Calculated properties

With DFT-r2SCAN, we obtain for a two-dimensional crystal of trigonal VSe2 (vanadium diselenide) [P-3m1] (4 layers) (remark: not the ground state) a net moment of 0.3 μB/atom.

With DFT-r2SCAN, we obtain for rhombohedral Li5Si2 [R-3m] a net moment of 0.0 μB/atom.

With DFT-r2SCAN, we obtain for TlAg4CuSe3 [P2] a net moment of 0.0 μB/atom.

Calculations on BaSbO2Cl [Cmcm] with DFT-r2SCAN yield a mean electron mass of 0.91 m_e.

Calculations on triclinic ZrTeI [P-1] with r2SCAN+rVV10 yield a volume of 33 Å³/atom.

With LDA (VWN), we obtain for hexagonal Ti2InB [P63/mmc] (on the lattice of Ti2InC) a density of states within about 0.2 eV of the Fermi level of 0.596 states/eV per atom.

With rSCAN, we obtain for tetragonal In2AlAs3 [I-4m2] a calculated band gap of 0.8 eV.

With AMSET in r2SCAN with spin-orbit coupling, we obtain for Au2S [Pbcm] (temperature: 300, carriers: holes, doping: 19) a Seebeck coefficient with 10¹⁹ holes per cm³ at 300 K by AMSET of 214 μV/K.

With r2SCAN+rVV10, we obtain for cubic Cs2ThBr6 [Fm-3m] a density of 4.73 g/cm³, an energy above competing phases of -70 meV/atom and a cohesive energy of 3.95 eV/atom.

With DFT-PBE, we obtain for BeCdP2Se [P21/c] a density of 4.23 g/cm³, an energy above competing phases of 192 meV/atom, a cohesive energy of 3.08 eV/atom and a states at Fermi level of 0.23 per eV per atom.

Calculations on triclinic NbOBr2 (niobium oxide dibromide) [P-1] with r2SCAN+D4 yield a calculated band gap of 1.0 eV.

In the lab, unstrained HfO2 (phase not stated) shows an electronic permittivity of 4 (refractive index squared). Calculations on HfO2 [P42/nmc] (-0.8% biaxial strain in the (001) plane) with DFT-PBEsol yield a mean electronic relative permittivity of 5.129.

With DFT-PBEsol, we obtain for a two-dimensional crystal of Sn2SiTe4Se2 a density of states within about 0.2 eV of the Fermi level of 0.336 states/eV per atom.

Calculations on Cs2LiAsO4 [Cmc21] with DD-r2SCANH with spin-orbit coupling yield a calculated band gap of 8.0 eV.

Calculations on WMo2 [I4/mmm] with PET-MAD-S 1.6 (machine-learned potential) yield an energy of formation of 0.0 eV/atom.

When MgZnO2 (alloy, P63mc) is measured, the band gap is 4.5 eV (film). Calculations on tetragonal MgZnO2 [P-4m2] (-0.8% biaxial strain in the (100) plane) with DFT-r2SCAN yield a calculated band gap of 2.5 eV.

With DFT (LDA), we obtain for a sheet of GeTiO3 [R-3] (2 layers) a cleavage energy of 0.2 J/m2.

With DFT-r2SCAN, we obtain for monoclinic CsCr5S8 [C2/m] a calculated least direct gap of 1.27 eV.

With PBE0, we obtain for tetragonal CdSc2Se4 [I-4] a calculated smallest direct gap of 4.061 eV.

With PET-OMAD-S (machine-learned potential), we obtain for Ga2AlN3 [P3m1] (+1% biaxial strain in the (0001) plane) an energy relative to the unstrained cell of 2.919 meV/atom and a mean in-plane stress, positive in tension of 4.149 GPa.

Calculations on monoclinic NiAuAg6In4 [Cm] (+2% biaxial strain in the (010) plane, other dimensions held) with rev-vdW-DF2 yield a calculated band gap of 0.0 eV.

With revTPSS, we obtain for cubic Zn4Te3O [P-43m] (remark: doubtful) a density of states within about 0.4 eV of the Fermi level of 0.139 states/eV per atom.

Calculations on ZrWN [P4/nmm] with PET-MAD-S 1.6 (machine-learned potential) yield an elastic constant C44 of 64.59 GPa, a Poisson's ratio (Hill average) of 0.324, a longitudinal speed of sound in a polycrystal of 4.910 km/s, a transverse speed of sound in a polycrystal of 2.507 km/s and an elastic Debye temperature of 345.6 K.

Calculations on orthorhombic TaPO2N2 [Cmcm] with r2SCAN+rVV10 yield a density of 6.68 g/cm³, an energy above competing phases of 52 meV/atom and a cohesive energy of 6.31 eV/atom.

With DFT-r2SCAN, we obtain for rhombohedral BeTe (beryllium telluride) [R3m] a volume of 23 Å³/atom.

Calculations on orthorhombic NaBaPo3 [Cmcm] with r2SCAN+rVV10 yield a width of the hyperbolic range of photon energy of 2.88 eV, a chroma C* of 4, a lightness L* of 70, a redness a* of -3, a yellowness b* of 3 and a least plasma energy over polarisations of 0.76 eV.

Calculations on CsK3Cl4 [Pm-3m] with DFT-PBEsol yield an energy of formation of -2.0 eV/atom.

Calculations on tetragonal CsCaBi [P4/nmm] with DFT-HSE06 yield a calculated band gap of 1.6 eV.

With DFT-PBE, we obtain for ZrReAl [Cmcm] a net moment of 0.0 μB/atom.

Calculations on Cr incorporated on the W sublattice (Cr_{W}) in hexagonal WMo2C3 [P-6m2] (1 in 4) with DFT-PBEsol yield a density of states within about 0.4 eV of the Fermi level of 0.218 states/eV per atom.

Calculations on K2HgO2 [I4/mmm] with r2SCAN, of the electrons alone, at long wavelengths yield a birefringence of 0.210 and a refractive index of 1.738.

In experiments on CdS (P63mc), the thermal conductivity is 20 W/(m K) (283 K, handbook value), the thermal conductivity is 14 W/(m K) (greenockite, in the basal plane) and the thermal conductivity is 20 W/(m K) (along c, 300 K). With DFT-PBEsol, we obtain for wurtzite cadmium sulfide [P63mc] a lowest optical phonon at the zone centre (negative if imaginary) of 44.09 cm⁻¹, a mean lattice thermal conductivity at 300 K of 14.05 W/(m K), a lattice thermal conductivity across the c axis at 300 K of 13.85 W/(m K), a lattice thermal conductivity along the c axis at 300 K of 14.45 W/(m K) and a mean lattice thermal conductivity at 300 K with a single isotope of each element of 14.80 W/(m K).